First-principles data

We ran PET-OMat-S (machine-learned potential) on ScAuSnS₃ in Cmcm, #63 and found that its volume is 23.0 Å³ per atom.
We ran DFT (PBEsol) on TaVMn₄Ga₂ in I4/mmm, #139 (remark: doubtful) and found that its volume is 12.5 Å³ per atom.
We ran Stillinger-Weber (force field) on 4H-zinc monosulfide ([11̄00] axis strained uniaxially by -2%) and found that its volume is 19.7 Å³ per atom. Experimentally, unstrained ZnS (4-layer polytype, P63mc) has a volume of 19.81 Å³/atom (diffraction).
We ran HSEsol on BaY2S4 in Pnma and found that its volume is 24.9 Å³ per atom.
We ran r2SCAN meta-GGA on TiNb₅ in Cmmm, #65 and found that its volume is 17.9 Å³ per atom.
When Ti₄S₃O₃ in C2, #5 is calculated with PET-OMat-S (machine-learned potential), the volume is 14.6 Å³ per atom.
We ran r2SCAN+rVV10 on trifluoroamine oxide in P2₁/c, #14 and found that its volume is 12.3 Å³ per atom.
We ran r2SCAN meta-GGA on CaLa₂RuO₆ in P2₁/c, #14 and found that its volume is 13.7 Å³ per atom.